Simulation summary

When orthorhombic YNiO3 (Pnma) is calculated with r²SCAN, the mass density is 6.19 g/cm³, the ΔE vs. competing phases is -50 meV atom⁻¹, the cohesive energy of the solid is 5.98 eV per atom and the total density of states (TDOS) at E_F is 0.11 per eV per atom.
When trigonal KCu3Se2 (P-3m1) is calculated with HSE, the calculated smallest direct gap is 2.45 eV.
When ZnTe (F-43m) (at 4 GPa) is calculated with GGA-PBEsol, the V/N is 26.2 Å3/atom. In experiments on ZnTe (F-43m) at ambient pressure, the volume is 28.22 Å³/atom (diffraction).
When tetragonal CoMnF4 (P4/mmm) is calculated with r2SCAN+U, the largest site-resolved magnetic moment is 4.37 μB, the saturation magnetisation μ_0M_s is 0.36 T and the lowest energy among non-FM spin configurations, referenced to FM is -14 meV per magnetic atom.
When trigonal Mg2Nb2C (P-3m1) is calculated with r²SCAN, the bulk elastic modulus is 98 GPa.
When rhombohedral BaPtCl6 (R-3) (temperature: 300) is calculated with Boltzmann equation in PET-MAD, on a structure that the potential relaxed and DFT didn't, the MLIP-BTE fraction of phonon thermal conductivity arising from intermode tunneling at 300 K is 13 %, the MLIP-BTE ratio of four-phonon to total scattering for heat-conducting modes at T = 300 K is 16 % and the phonon mean free path at 50% cumulative lattice thermal conductivity at 300 K (BTE, machine-learning potential) is 8.9 nm.
We ran GGA-PBE on orthorhombic K2TiSe3 (Cmc2_1) and found that its mass density is 3.22 g/cm³ and its cohesive energy of the solid is 3.73 eV per atom.
When ScCoInAl4 (P4/mmm) is calculated with r²SCAN, the magnetic moment per atom is 0.00 μB per atom.
We ran Boltzmann equation in PET-MAD, on a structure that the potential relaxed and DFT didn't on cubic Na2WO4 (Fd-3m) (temperature: 300) and found that its orientationally averaged κ_ph at T = 300 K from the BTE with MLIP force constants is 2.53 W/(m·K), its largest principal value of the lattice thermal conductivity tensor at 300 K (machine learning interatomic potential, phonon BTE) is 2.53 W/(m·K), its MLIP-BTE phonon thermal conductivity at 300 K, minimised over all directions is 2.53 W/(m·K), its MLIP-based Boltzmann-transport lattice thermal conductivity anisotropy (highest/lowest direction) at 300 K is 1.00, its κ_L,avg (300 K, isotopically pure, BTE, MLIP) is 2.57 W/(m·K) and its mean relative phonon linewidth at 300 K (BTE, machine-learning potential) is 3.3 %.
We ran GW (G₀W₀@PBE) on NaCl-type RbBr and found that its calculated min. direct gap is 6.781 eV. In experiments on it, the band gap is 7.4 eV (rocksalt).
We ran r²SCAN on hexagonal NbCuB4 (P6/mmm) and found that its magnetic moment per atom is 0.00 μB per atom.
When RbAg3Se2 (C2/m) is calculated with r2SCAN+rVV10, the bulk elastic modulus is 37 GPa.
We ran r2SCAN+rVV10 on CaPdCl4 (P-421m) and found that its magnetic moment per atom is 0.00 μB per atom.
We ran HSEsol on rhombohedral K4ZnP2 (R-3m) and found that its calculated energy band gap is 1.64 eV.
We ran WC on antifluorite Na2Te (under uniaxial strain of +1.6% in the [110] direction) and found that its calculated energy band gap is 1.98 eV.
We ran GGA-PBEsol on trigonal Ag2NiO2 (P-3m1) and found that its mass density is 8.33 g/cm³ and its total density of states (TDOS) at E_F is 0.57 per eV per atom.
We ran LDA on D022 NbAl3 (I4/mmm) and found that its V/N is 15.4 Å3/atom.
When cubic LiCuF6 (Fm-3m) (spin-restricted) is calculated with r²SCAN, the V/N is 13.3 Å3/atom.
We ran HSEsol on Na2GeN2 (Ibam) and found that its enthalpy of formation is -0.20 eV per atom.
We ran r²SCAN on rhombohedral Ra2BiNbO6 (R-3) and found that its mass density is 8.65 g/cm³, its ΔE vs. competing phases is 0 meV atom⁻¹ and its cohesive energy of the solid is 5.51 eV per atom.
We ran HSE on zircon ScVO4 and found that its calculated smallest direct gap is 4.16 eV. In experiments on it, the optical gap is 3.49 eV (77 K, lowest band of the luminescence excitation spectrum).
When tetragonal TiTaW2 (P4/mmm) is calculated with r²SCAN (remark: without LO-TO splitting), the highest Γ-point phonon frequency is 268 cm-1.
We ran GGA-PBEsol on tetragonal NbRh2Al (P4/mmm) (remark: without LO-TO splitting) and found that its highest Γ-point phonon frequency is 342 cm-1.
We ran GGA-PBEsol on tetragonal RhCuIn2 (P4/mmm) and found that its mass density is 10.09 g/cm³, its mean nearest-neighbour distance is 2.767 Å, its lattice parameter a is 3.244 Å, its unit-cell edge length c is 6.197 Å and its ⟨d_NN⟩ (In site, 8-fold coordination) is 2.768 Å.